Calculated properties

r2SCAN run on Nb3Sb (Pm-3n), at 4 GPa finished: softest optical mode frequency at q = 0 (negative if unstable) = 116.9 cm⁻¹, direction-averaged CLTE at 300 K = 6.161 10⁻⁶/K, thermodynamic Grüneisen parameter γ_th at 300 K = 1.674, constant-pressure heat capacity (Cp) at 300 K = 95.88 J/(mol K), standard entropy at 298.15 K = 123.44 J/(mol K) [experiment: Nb0.75Sb0.25 (alloy, Pm-3n) at ambient pressure: heat capacity = 24.45 J/(mol K) (300 K, heat-pulse calorimetry)]
r2SCAN run on RhS2 (Pa-3) finished: S_vib(50 K) = 4.5 J/(mol K), S_vib(100 K) = 20.4 J/(mol K), S_vib(200 K) = 54.0 J/(mol K), S_vib(298 K) = 79.5 J/(mol K), S_vib(600 K) = 129.0 J/(mol K), S_vib(1000 K) = 166.5 J/(mol K)
r2SCAN run on monoclinic Ba2PtAuZn (No. 11) finished: distance to the convex hull = 70 meV per atom, cohesive energy = 3.62 eV atom⁻¹, Fermi-level density of states = 0.63 per eV per atom, γ_band = 7.45 mJ/(mol K²), calculated density = 8.23 g cm⁻³, heat of formation with spin-orbit effects included = -0.668 eV atom⁻¹
PBEsol+DMFT run on tetragonal Ti2Te(001) surface (No. 139), 13.1 Å thick film finished: Sommerfeld constant = 14.052 mJ/(mol K²)
r2SCAN run on Lu7Pd2Te2 (Imm2) finished: distance to the convex hull = 0.0 meV per atom, cohesive energy = 4.79 eV atom⁻¹, Fermi-level density of states = 0.77 per eV per atom, γ_band = 19.8 mJ/(mol K²), calculated density = 10.05 g cm⁻³, heat of formation with spin-orbit effects included = -0.877 eV atom⁻¹
r2SCAN+rVV10 run on orthorhombic La5Sb4S (No. 71) finished: distance to the convex hull = 25 meV per atom, cohesive energy = 5.22 eV atom⁻¹, Fermi-level density of states = 0.28 per eV per atom, γ_band = 6.5 mJ/(mol K²), calculated density = 6.12 g cm⁻³, heat of formation with spin-orbit effects included = -1.688 eV atom⁻¹
PBEsol+DMFT run on 2H-niobium(IV) selenide (NbSe2) (remark: doubtful: a label or description may not fit the structure that was computed) finished: Sommerfeld constant = 8.397 mJ/(mol K²) [experiment: Sommerfeld coefficient = 19.08 mJ/(mol K²) (from 0.6 to 10 K, by relaxation calorimetry, on a single crystal)]
r2SCAN+rVV10 run on a-(Ga2O3)0.46(ZnO)0.467(SnO2)0.073 (remark: a learned potential made the glass) finished: phonon entropy S_ph (T = 300 K) = 2.47 k_B per atom, phonon zero-point energy = 67.3 meV per atom
PBEsol+DMFT run on hexagonal Hf6VSb2 (No. 189) finished: Sommerfeld constant = 19.116 mJ/(mol K²)
r2SCAN+rVV10 run on Y5Sb4S (I4/m) finished: distance to the convex hull = 23 meV per atom, cohesive energy = 5.16 eV atom⁻¹, Fermi-level density of states = 0.21 per eV per atom, γ_band = 5.0 mJ/(mol K²), calculated density = 5.75 g cm⁻³, heat of formation with spin-orbit effects included = -1.564 eV atom⁻¹
harmonic phonons in HSE06 (as a correction to r2SCAN's) run on triclinic calcium pyrovanadate (Ca2V2O7) (No. 2) finished: vibrational entropy at 298 K (HSE06) = 213 J/(mol K), heat capacity at 298 K in the harmonic approximation (HSE06) = 202 J/(mol K), upper-to-lower edge frequency ratio of the lowest phonon band gap (HSE06, 1 if no gap) = 1.15, ω_max(Γ) (HSE06, no LO-TO splitting) = 973 cm⁻¹, HSE06 most negative phonon frequency (0 if no imaginary modes) = 0 cm⁻¹, minimum Γ-point optical mode frequency with the HSE06 hybrid functional (imaginary modes negative) = 70 cm⁻¹ [experiment: standard entropy = 52.7 cal/(mol K) (298 K), heat capacity = 213.9 J/(mol K) (298 K)]
r2SCAN run on orthorhombic Ta6Nb5Sb (No. 71) finished: distance to the convex hull = 103 meV per atom, cohesive energy = 6.90 eV atom⁻¹, Fermi-level density of states = 1.09 per eV per atom, γ_band = 31.0 mJ/(mol K²), calculated density = 12.68 g cm⁻³, heat of formation with spin-orbit effects included = -0.032 eV atom⁻¹
PBEsol run on Al3AsSb2 (P3m1) finished: softest optical mode frequency at q = 0 (negative if unstable) = 44.77 cm⁻¹, direction-averaged CLTE at 300 K = 3.708 10⁻⁶/K, α_⊥c(300 K) = 3.920 10⁻⁶/K, linear thermal expansion coefficient parallel to the c axis at 300 K = 3.284 10⁻⁶/K, thermodynamic Grüneisen parameter γ_th at 300 K = 0.467, constant-pressure heat capacity (Cp) at 300 K = 135.84 J/(mol K)
r2SCAN+rVV10 run on monoclinic C4H8Cl2CoO2 (No. 15) finished: constant-volume heat capacity at 50 K = 37 J/(mol K), constant-volume heat capacity at 100 K = 87 J/(mol K), constant-volume heat capacity at 200 K = 138 J/(mol K), constant-volume heat capacity at 298 K = 175 J/(mol K), constant-volume heat capacity at 600 K = 265 J/(mol K), constant-volume heat capacity at 1000 K = 332 J/(mol K)
r2SCAN+U run on orthorhombic BaV6O11 (No. 63) finished: S_vib(50 K) = 14 J/(mol K), S_vib(100 K) = 63 J/(mol K), S_vib(200 K) = 193 J/(mol K), S_vib(298 K) = 315 J/(mol K), S_vib(600 K) = 585 J/(mol K), S_vib(1000 K) = 805 J/(mol K)
PBEsol run on tetragonal Ti2NbN3 (No. 139) finished: softest optical mode frequency at q = 0 (negative if unstable) = 166.1 cm⁻¹, direction-averaged CLTE at 300 K = 7.163 10⁻⁶/K, thermodynamic Grüneisen parameter γ_th at 300 K = 2.036, constant-pressure heat capacity (Cp) at 300 K = 117.00 J/(mol K), standard entropy at 298.15 K = 109.80 J/(mol K)